composition	cell volume (experimental)
H4C6NF3 (P212121, Z = 4, 200 K, diffraction)	604.1 Å³, or 10.79 Å³ per atom
CoSi (cubic, P213, Z = 4)	86.94 Å³, or 10.87 Å³ per atom
Sm4Si2S3O7 (I41/amd, Z = 8, diffraction)	1952 Å³, or 15.25 Å³ per atom
NaPO3 (Pnma, Z = 12, diffraction)	807.5 Å³, or 13.46 Å³ per atom
InH2C6S4I4N2 (Pnma, Z = 4, 120 K, diffraction)	1709 Å³, or 22.49 Å³ per atom
NiSb (NiAs type, P63/mmc, 4 atoms per cell, 298 K)	68.77 Å³, or 17.19 Å³ per atom
CdGeAs2 (tetragonal chalcopyrite, I-42d, 16 atoms per cell, high-resolution XRD)	396.4 Å³, or 24.78 Å³ per atom
HgBa2CuO4 (tetragonal, P4/mmm, Z = 1, oxygen-rich, O4+delta)	142.8 Å³, or 17.86 Å³ per atom
ZnH18C6N2Cl2O2 (P21, Z = 2, diffraction)	627.6 Å³, or 10.12 Å³ per atom
UAl2 (MgCu2 type, Fd-3m, Z = 8, argon-arc melted, remelted and homogenized)	467.8 Å³, or 19.49 Å³ per atom
EuZn13 (Fm-3c, 112 atoms per cell, diffraction)	1820 Å³, or 16.25 Å³ per atom
LiCeSn2 (Cmcm, 16 atoms per cell, diffraction)	363.3 Å³, or 22.71 Å³ per atom
Mn3PdN (Pm-3m, Z = 1, diffraction)	63 Å³, or 12.60 Å³ per atom
Sr2Mg17 (P63/mmc, Z = 2, diffraction)	995.4 Å³, or 26.19 Å³ per atom
Li (bcc, Im-3m, 2 atoms per cell, 293 K)	42.95 Å³, or 21.47 Å³ per atom
Nb2Bi2PbO9 (I4/mmm, 28 atoms per cell, diffraction)	385.8 Å³, or 13.78 Å³ per atom